First-principles data

CuAu-ordered GaP$_{0.5}$As$_{0.5}$ was studied in PET-OMAD-S (machine-learned potential), where its cell volume per atom equals 21 Å^3/atom.

Cs$_2$WO$_4$ (P$\bar{3}$m1, no. 164) was studied in DFT-r2SCAN, where its cell volume per atom equals 24 Å^3/atom.

Within DFT-PBE, RbMnF$_4$ (P2$_1$/c, no. 14) is found to have a cell volume per atom of 16 Å^3/atom.

Experiment gives InBr (Cmcm) a volume of 32.67 Å³/atom (diffraction). Within DFT-PBEsol, InBr (Cmcm, no. 63) is found to have a cell volume per atom of 30 Å^3/atom.

Experiment gives MnS2 (Pa-3) a volume of 18.76 Å³/atom (diffraction). Within DFT-PBE, MnS2 (Pnnm) is found to have a cell volume per atom of 14 Å^3/atom.

Within r2SCAN+rVV10, WSe6ICl6 (P-1) is found to have a cell volume per atom of 28 Å^3/atom.

Rb$_2$SnBr$_4$ (Cmce, no. 64) was studied in r2SCAN+rVV10, where its cell volume per atom equals 39 Å^3/atom.

Within r2SCAN+rVV10, Ag$_2$ReBr$_6$ (R$\bar{3}$, no. 148) is found to have a cell volume per atom of 26 Å^3/atom.

Measurements on MgIn2S4 (Fd-3m) find a volume of 21.80 Å³/atom (diffraction). MgIn2S4 (Fd-3m) was studied in DFT-r2SCAN, where its cell volume per atom equals 23 Å^3/atom.

CaCuO$_2$ (P4/mmm, no. 123) was studied in DFT-PBE, where its cell volume per atom equals 12 Å^3/atom.

Experiment gives unstrained Al (Fm-3m) a volume of 16.60 Å³/atom (diffraction). Within DFT-r2SCAN, Al (ε_[110] = +0.5%, uniaxial) is found to have a cell volume per atom of 16 Å^3/atom.

ScPtP (Pnma, no. 62) was studied in r2SCAN+rVV10, where its cell volume per atom equals 16 Å^3/atom.